Calculated properties

tetragonal ordered Mg0.5Zn0.5Pd3 [P4/mmm] by DFT-r2SCAN => energy above the convex hull 35 meV/atom, atomisation energy per atom 3.86 eV per atom, DOS at EF 1.00 per eV per atom, γ_band 9.44 mJ/(mol K²), crystallographic density Dx 10.18 g cm⁻³
chalcopyrite zinc tin diarsenide (ZnSnAs2) by r2SCAN+rVV10 => vibrational entropy at 50 K 19.6 J/(mol K), vibrational entropy at 100 K 52.8 J/(mol K), vibrational entropy at 200 K 106.8 J/(mol K), vibrational entropy at 298 K 143.2 J/(mol K), vibrational entropy at 600 K 210.8 J/(mol K), vibrational entropy at 1000 K 261.6 J/(mol K) [experiment: standard entropy = 163.7 J/(mol K)]
monoclinic Co2Ni3Rh [C2/m] by DFT-r2SCAN => energy above the convex hull 40 meV/atom, atomisation energy per atom 4.79 eV per atom, DOS at EF 0.93 per eV per atom, γ_band 13.20 mJ/(mol K²), crystallographic density Dx 9.74 g cm⁻³
hexagonal Ni3In by PBEsol+DMFT => Sommerfeld coefficient γ 28.436 mJ/(mol K²) [experiment: Sommerfeld coefficient = 51.6 mJ/(mol K²) (with the phonons' share taken from Ni₃Sn, at a low temperature, from the heat capacity, on a sintered polycrystal)]
cubic ordered Sr6Sn0.75Si0.25O8 [Pm-3m] by a learned potential, harmonic, on a structure that the potential relaxed and DFT didn't => upper-to-lower edge frequency ratio of the lowest phonon band gap (machine-learning potential, 1 if no gap) 1.06, zero-point vibrational energy (ZPVE) from a machine-learning interatomic potential 50.0 meV/atom, harmonic lattice entropy at 298 K from ML force field phonons 362 J/(mol K)
hexagonal YMo2B6 [P6/mmm], keeping the YNb2B6 lattice by PBEsol+DMFT => Sommerfeld coefficient γ 14.805 mJ/(mol K²)
monoclinic CaFeF5 [P2_1/c] by r2SCAN+U => vibrational entropy at 50 K 14.0 J/(mol K), vibrational entropy at 100 K 49.0 J/(mol K), vibrational entropy at 200 K 119.7 J/(mol K), vibrational entropy at 298 K 175.0 J/(mol K), vibrational entropy at 600 K 285.6 J/(mol K), vibrational entropy at 1000 K 372.4 J/(mol K)
triclinic Sm3(BO3)S3 [P-1] by DFT-r2SCAN => vibrational entropy at 50 K 22 J/(mol K), vibrational entropy at 100 K 74 J/(mol K), vibrational entropy at 200 K 172 J/(mol K), vibrational entropy at 298 K 246 J/(mol K), vibrational entropy at 600 K 396 J/(mol K), vibrational entropy at 1000 K 517 J/(mol K)
monoclinic Cu3Te2S2 [C2/m] by DFT-r2SCAN => energy above the convex hull 62 meV/atom, atomisation energy per atom 3.29 eV per atom, DOS at EF 0.50 per eV per atom, γ_band 8.26 mJ/(mol K²), crystallographic density Dx 5.91 g cm⁻³, formation energy per atom including spin-orbit coupling -0.131 eV per atom
orthorhombic Ta6MoFe5 [Cmmm] by DFT-r2SCAN => energy above the convex hull 61 meV/atom, atomisation energy per atom 6.44 eV per atom, DOS at EF 0.68 per eV per atom, γ_band 19.1 mJ/(mol K²), crystallographic density Dx 13.72 g cm⁻³, formation energy per atom including spin-orbit coupling -0.063 eV per atom
tetragonal YNbAsO [P4/nmm], (100) slab, 3.9 Å thick by PBEsol+DMFT => Sommerfeld coefficient γ 6.104 mJ/(mol K²)
rhombohedral Pt3Pd4 [R3], keeping the Pt3Ni4 lattice by PBEsol+DMFT => Sommerfeld coefficient γ 25.641 mJ/(mol K²)